DFT results

We ran r2SCAN+SOC on AlRhIrTi (I-4m2, tetragonal) (remark: doubtful: it includes the strain energy of another functional's geometry) and found that its E_f is -1.08 eV/atom.

When interstitial Cl in TaI2Cl3 (P-1) is calculated with r2SCAN+rVV10 with HSE06 band edges, the E(0/1+) - E_VBM is 1.43 eV, the E_CBM - E(0/1+) is 1.01 eV, the E(1-/0) - E_VBM is 1.62 eV and the E_CBM - E(1-/0) is 0.82 eV.

We ran PBEsol on Au2GaSn2 (Cmc21) and found that its N(E) within ~0.2 eV of E_F is 0.252 states/eV per atom.

When RhNiP (P4/nmm, tetragonal) is calculated with r2SCAN, the avg. Bader charge (Ni) is 0.17 e, the avg. Bader charge (Rh) is 0.03 e and the avg. Bader charge (P) is -0.20 e.

When LaKS2 (R-3m, rhombohedral) is calculated with r2SCAN+rVV10, the mean atoms-in-molecules (AIM) basin volume for K is 21.4 Å³, the mean atoms-in-molecules (AIM) basin volume for La is 21.5 Å³ and the mean atoms-in-molecules (AIM) basin volume for S is 35.9 Å³.

We ran PET-OMat-S (machine-learned potential) on YLaO3 (Imma, orthorhombic) (+2% biaxial strain in the (100) plane) and found that its strain energy per atom is 9.707 meV per atom and its mean biaxial stress (tension positive) is 4.839 GPa.

When Cu3AsSe4 (P-43m, cubic) (at 1.5 GPa) is calculated with HSEsol, the volume is 20.4 Å³/atom.

We ran r2SCAN+rVV10 on the Pb_Au defect in AuK5O2Te (P4/mmm, tetragonal) (1 in 4) and found that its total spin magnetic moment of the cell is 1 μ_B and its largest atomic spin magnetic moment is 0.068 μ_B.

We ran r2SCAN shifted to the HSE06 gap on AgAlS2O8 (C2/m, monoclinic) and found that its real part of the refractive index for E ∥ b at 589 nm is 1.63, its refractive index at 589 nm for light polarized at 14° to a is 1.64 and its n(589 nm) at 13° from c is 1.66.

When Ba2CaMg6Sb6 (P-31m) is calculated with r2SCAN, the theoretical density is 4.209 g cm⁻³, the average nearest-neighbor distance is 2.982 angstrom, the unit-cell parameter a is 8.231 angstrom, the c is 8.011 angstrom, the average distance between Ca and its 6 nearest neighbours is 3.416 angstrom and the average distance between Ba and its 6 nearest neighbours is 3.479 angstrom.

We ran r2SCAN on BiScCsH (P3m1, trigonal) (remark: without LO-TO splitting) and found that its highest phonon wavenumber at q = 0 (without LO–TO splitting) is 1363 1/cm.

We ran r2SCAN on MnAsO2At (P2_1/m, monoclinic) and found that its modulus of the arsenic nuclear quadrupole coupling e²Qq/h is 173 MHz, its highest As NQR frequency is 94.4 MHz, its EFG V_zz (At) is 45.4 ×10²¹ V/m² and its At-site field-gradient asymmetry parameter is 0.22.

When LiZrHf2N (P4/mmm, tetragonal) is calculated with HISS, the volume is 17.4 Å³/atom.

We ran r2SCAN+rVV10 on La5In2Bi2 (Cmce) and found that its La spin moment magnitude (with SOC) is 0.10 μ_B and its total spin moment (SOC included) is 1.03 μB per formula unit.

When the CdS (11-20) [P6_3mc]/BN (0001) [P6_3/mmc] interface is calculated with r2SCAN+rVV10, the interfacial work of separation is 0.251 J/m2, the minimum atom–atom distance between film and substrate is 3.28 angstrom and the interface dipole is 0.277 eV.

When Mo2Ag2CuAl3 (P4mm) is calculated with LDA, the N(E) within ~0.2 eV of E_F is 0.531 states/eV per atom.

We ran r2SCAN on Fe4PS7 (R3) and found that its volume is 13.3 Å³/atom.

We ran r2SCAN on Cu3MgCa3 (P2_1/m, monoclinic) and found that its E_f is -0.09 eV/atom.

We ran HISS+SOC on In (R-3m, rhombohedral) and found that its volume is 26.4 Å³/atom. Experiment gives In (I4/mmm) a volume of 26.14 Å³/atom (diffraction).

When Al4Co2RhRu (I4/mmm, tetragonal) is calculated with r2SCAN, the bulk modulus B is 207 GPa.

When antiperovskite TlSm3C is calculated with HSE06, the n_i at room temperature is 5e+19 cm^-3, the n_i at 600 K is 1.3e+20 cm^-3 and the n_i at 900 K is 2.5e+20 cm^-3.

When a random alloy of Zn0.867Sn0.133S (F-43m, cubic) is calculated with r2SCAN (remark: The cell didn't keep the structure that is given, since its atoms moved up to 1.1 Å from their sites, so its values are those of a distorted form), the ΔH_mix is 34.9 meV per atom, the interaction parameter Ω is 0.603 eV per shared site, the theoretical density is 4.21 g cm⁻³ and the unit-cell volume increase over the Vegard value is -2.7 %.

When B1 ErAs is calculated with r2SCAN, the colour parameter L* is 66, the color coordinate a* is 2, the CIELAB b* (+ yellow, − blue) is 1 and the chroma C* is 2.

We ran r2SCAN on WYN3 (Pmc2_1, orthorhombic) and found that its optical dielectric constant is 8.17, its ionic dielectric constant ε_ion is 14.9, its refractive index n is 2.86, its double refraction is 0.251, its sub-bandgap reflectance is 0.232 and its electronic part of the polarisability (α_el) is 10.9 Å³ per formula unit.